Simulation summary

At the DFT-r2SCAN level, Ag14InGa in Amm2 shows an average atomic basin volume of silver from Bader analysis of 17.6 Å^3, an average atomic basin volume of indium from Bader analysis of 18.1 Å^3 and an average atomic basin volume of gallium from Bader analysis of 16.4 Å^3.

At the DFT-HSE06 level, Zn2FeAl3O8 in R-3m shows a calculated E_gap of 3.7 eV.

According to DFT-HSE06, the (010) surface plane of orthorhombic SrAl₂S₄ (strontium thioaluminate) in Fddd, No. 70 (outermost layer a half-occupied layer of Sr, subsurface S, from the bulk band edges) has a conduction band minimum below the vacuum level of 1.8 eV.

At the r²SCAN+SOC level, C6H4O2NI in P21 shows a magnitude of the valence-band spin splitting of 88 meV, a valence-band spin-splitting strength α_v of 0.45 eV Å, a spin splitting of the conduction band of 0.00 meV and a linear spin-splitting coefficient of the conduction band of 0.06 eV Å.

According to DFT-PBEsol, hexagonal LaCo₂Ga in P6₃/mmc, No. 194 has a spin polarization near the Fermi level of -30.41 % and a maximum local spin moment of 0.450 Bohr magnetons.

At the DFT-r2SCAN level, rhombohedral ScIr₂Ga₄ in R3̄m, No. 166 shows an ε_2 at 3 eV excluding the intraband (Drude) term of 12 and an ε_2 at 5 eV excluding the intraband (Drude) term of 13.

At the r²SCAN+rVV10 with HSE06 band edges level, copper gallium sulfide (110) on germanium selenide (001) shows a valence band offset ΔE_v (positive if lower in GeSe) of -0.37 eV and a conduction band offset ΔE_c (positive if lower in GeSe) of 0.48 eV.

According to r²SCAN+rVV10, Cu(O2)F in C2221 (at 300 K) has a κ_L of 9.3 W/m-K, an isotope-pure lattice thermal conductivity (LTC) of 9.4 W/m-K, a lattice thermal conductivity at a grain size of 100 nm of 7.0 W/m-K, a thermal diffusivity due to phonons of 3.0 mm²/s, an isochoric volumetric heat capacity of 3.07 MJ/(m³ K) and an anharmonic linewidth/frequency (heat-capacity-weighted, %) of 1.7.

At the r²SCAN with HSE06's shift level, amorphous Si63Ge37 oxide (remark: a learned potential made the glass) shows a calculated optical band gap (Tauc) of 5.778 eV and an index of refraction (n) for 633 nm light of 1.525.

According to DFT-r2SCAN, orthorhombic YVS₃ in Pnma, No. 62 (remark: without LO-TO splitting) has a highest optical phonon frequency at Γ of 345 cm^-1.

According to r²SCAN with HSE06 band edges, interstitial H in Ag3Sn2Si3P6 in I-43m (remark: further charges may be stable) has a (-/+) thermodynamic transition level above the valence band edge of 0.10 eV and a (-/+) thermodynamic transition level below the conduction band edge of 0.41 eV.

At the DFT-r2SCAN level, tetragonal CaNiRhAs₂ in P4/nmm, No. 129 shows a Ca 3d projected DOS at the Fermi level (states/eV per Ca atom) of 0.32, a Ni 3d projected DOS at the Fermi level (states/eV per Ni atom) of 0.60, a Rh 4d projected DOS at the Fermi level (states/eV per Rh atom) of 0.97, an As 4s projected DOS at the Fermi level (states/eV per As atom) of 0.065 and an As 4p projected DOS at the Fermi level (states/eV per As atom) of 0.45.

According to DFT-r2SCAN, Fe4Al3 in P1 has an average formation energy E_f for a vacancy set of 0.90 eV.

According to DFT-r2SCAN, tetragonal ScPd₂Si₂ in I4/mmm, No. 139 has an unscreened intraband plasma energy of 5.37 eV, a minimum unscreened plasma energy over polarizations of 4.41 eV, a lowest volume plasmon energy E_p of 16.44 eV, a plasmonic quality factor −ε_1/ε_2 at 633 nm of 0.19, a solar absorptance at zero transmittance of 40 % and a visible transmittance T_vis at a film thickness of 10 nm of 33 %.

According to DFT-r2SCAN, orthorhombic W₆MoCr in Cmmm, No. 65 has an elastic constant C11 of 528 GPa, an elastic constant C12 of 187 GPa, an elastic constant C13 of 187 GPa, an elastic constant C22 of 496 GPa, an elastic constant C23 of 214 GPa and an elastic constant C33 of 491 GPa.

At the DFT-r2SCAN level, Zr2Ru3Sb2 in R3m (at 600 K) shows a 50% quantile of the κ_L-weighted phonon frequency distribution for a 100 nm grain size of 98 cm^-1 and a 90% quantile of the κ_L-weighted phonon frequency distribution for a 100 nm grain size of 178 cm^-1.

According to DFT-HSE06, the Y 3d5/2 core level of YPS4 in I41/acd has a VBM-referenced binding energy (BE) of 155.53 eV.

At the r²SCAN+rVV10 with HSE06 band edges level, a Zr-for-Sc substitution (Zr(Sc)) in monoclinic Rb₂YScTe₄ in P2/m, No. 10 shows an E_ZPL (hole capture, initial charge 0) of 1.14 eV, a d_FC (hole capture, initial charge state 0) of 0.25 eV, an average phonon energy for hole capture in charge state 0 of 19 meV, a Huang–Rhys factor S (lower bound, hole capture, q = 0) of 13.0, a classical hole capture barrier (q = 0) of 0.82 eV and an emission peak energy for radiative hole capture in charge state 0 of 0.90 eV.

In the lab, CaNi2 (Fd-3m) shows a band gap of 0 eV (a metal, no gap). At the optPBE-vdW level, C15 CaNi₂ shows a calculated E_gap of 0.0 eV.

According to DFT-r2SCAN, rhombohedral Ba₂CuZn in R3m, No. 160 (at 3 GPa) has a lowest optical phonon frequency at Γ (imaginary shown as negative) of 47.58 cm^-1.

According to r²SCAN+rVV10, tetragonal Ag₂MnSiSe₄ in I4̄2m, No. 121 has a shortest Si–Se distance of 2.29 Å, a shortest Mn–Se distance of 2.55 Å and a shortest Ag–Se distance of 2.62 Å.

At the DFT-r2SCAN level, the monoclinic BaBe(PO₄)F (010) surface in Cc, No. 9 (outermost layer O, subsurface O) shows a shift of the outer O atoms toward the vacuum, relative to the slab midplane of -0.14 Å.

At the r²SCAN+U level, orthorhombic Ti₃VO₈ in C222, No. 21 shows an E_form of -3.0 eV/atom.

According to r²SCAN+rVV10, Rb3CuMg2Br9 in C2/m has an effective mass of electrons along the crystallographic b axis of 0.92 m₀, an electron effective mass along c of 1.7 m₀ and an electron effective mass along a of 22 m₀.